Zn2In2Ga3 in C2/m; DFT-r2SCAN; worst-axis ρ_0λ: 11.0 ×10⁻¹⁶ Ω m²
YB in Cmcm; r²SCAN+rVV10; interband part of Im ε(ω) at a photon energy of 0.5 eV: 27; interband part of Im ε(ω) at a photon energy of 0.75 eV: 19; interband part of Im ε(ω) at a photon energy of 1 eV: 15; interband part of Im ε(ω) at a photon energy of 1.25 eV: 19; interband part of Im ε(ω) at a photon energy of 1.5 eV: 15; interband part of Im ε(ω) at a photon energy of 2 eV: 10
TlBi7O8Cl8 in P4mm; HSE06+D3; net magnetic moment μ: 0.00 Bohr magnetons per atom
Lu6Ge4O17 in P2/c; DFT-r2SCAN (remark: without LO-TO splitting); maximum zone-center phonon frequency (no LO-TO splitting): 889 1/cm
In2Ga2BAs5 in R3m, -4.5% (0001) biaxial strain; MACE-MPA-0 (machine-learned potential); strain energy per atom: 39.33 meV/atom; direction-averaged in-plane stress σ_ip (positive for tension): -5.865 GPa
NiIrO4 in Cmmm; r²SCAN+DMFT at 600 K; magnetic-ion character at the poorer band edge in DMFT, set to 0 if gapless or if a wide band determines the gap: 0.00 %
BaFe12O19 in P63/mmc; DFT-PBE (remark: without LO-TO splitting); maximum zone-center phonon frequency (no LO-TO splitting): 590 1/cm; vs experimental value: BaFe12O19 (M-type hexaferrite (magnetoplumbite), P63/mmc): highest zone-centre phonon = 720 cm⁻¹ (film, Raman scattering)
BaHfSe3 in P-1; PET-MAD-S 1.6 (machine-learned potential); VRH shear modulus G: 10.04 GPa; E_Hill: 27.14 GPa; Poisson's ratio (Hill): 0.352; longitudinal sound velocity v_l (polycrystalline): 2.638 km s⁻¹; transverse elastic wave velocity in the polycrystal: 1.261 km s⁻¹; Debye temperature from elastic constants: 137.3 K
La3Fe5O12 garnet; r²SCAN+U; calculated E_g^dir: 2.49 eV
SrNpHfO6 in P-31c; r²SCAN+U; Sr-site V_zz: -0.51 ×10²¹ V/m²; η_Q(Sr): 0.00; Sr NQCC (absolute value): 3.73 MHz; frequency of the uppermost Sr NQR line: 0.621 MHz; Hf-site V_zz: 13.6 ×10²¹ V/m²; η_Q(Hf): 0.00
Bi2PdZrO6 in C2, oxygen vacancy (V(O)), 4c site (0.09, 0.2, 0.3); r²SCAN with HSE06 band edges (remark: further charges may be stable); trap level E_t − E_v (0/2+): 1.48 eV; trap depth E_c − E_t (0/2+): 1.14 eV
Rb2Tl2Te2Se in C2/m; r²SCAN+rVV10; Tl 6s contribution to N(E_F) in states per eV per Tl atom: 0.025; Tl 6p contribution to N(E_F) in states per eV per Tl atom: 0.007; Te 5s contribution to N(E_F) in states per eV per Te atom: 0.001; Te 5p contribution to N(E_F) in states per eV per Te atom: 0.073; Se 4p contribution to N(E_F) in states per eV per Se atom: 0.005
Zn2GaO2N in Cmc21; r²SCAN shifted to the HSE06 gap; n(0): 2.05; electronic contribution to the dielectric constant: 4.20; index of refraction at 589 nm: 2.15; Δn(λ → ∞): 0.023; birefringence (λ = 589 nm): 0.030; direct absorption onset at α = 1 μm⁻¹: 2.67 eV
Nb2VRh in P4/mmm; DFT-r2SCAN; lowest Γ-point phonon frequency excluding acoustic modes (imaginary reported as negative): 119.0 1/cm
Ga4As3Bi in P-43m; GFN1-xTB (tight binding); lowest Γ-point phonon frequency excluding acoustic modes (imaginary reported as negative): 41.40 1/cm
Pt3Ag7 in Amm2; DFT-r2SCAN; Pt–Ag nearest-neighbor distance: 2.81 Å; d_NN(Pt–Pt): 2.81 Å; d_NN(Ag–Ag): 2.82 Å